Simulation summary

r2SCAN meta-GGA run on YbCuGe in P63/mmc finished: V/N = 19 Å³ per atom; vs expt.: YbCuGe (P63mc): volume 18.04 Å³/atom (diffraction)
r2SCAN meta-GGA run on NiCrTiS4 in Imma finished: V/N = 17 Å³ per atom
r2SCAN+U run on rhombohedral CaCo(SeO4)2 in R-3, #148 finished: V/N = 12 Å³ per atom
r2SCAN+rVV10 run on C6H5N3O3 in P21/c finished: V/N = 10 Å³ per atom; vs expt.: volume 11.00 Å³/atom (298 K, diffraction)
r2SCAN meta-GGA run on monoclinic Ag2Zn5 in C2/m, #12 finished: V/N = 15 Å³ per atom
PBE0 run on Sr(NO3)2 in Pa-3 finished: V/N = 13 Å³ per atom; vs expt.: volume 13.29 Å³/atom (173 K, diffraction)
PET-OMat-S+D3(BJ) (machine-learned potential) run on tetragonal oxygen in P42/mnm, #136, at 2 GPa finished: V/N = 15 Å³ per atom
SOGGA run on tetragonal ScCr2Ge2 in I4/mmm, #139 finished: V/N = 15 Å³ per atom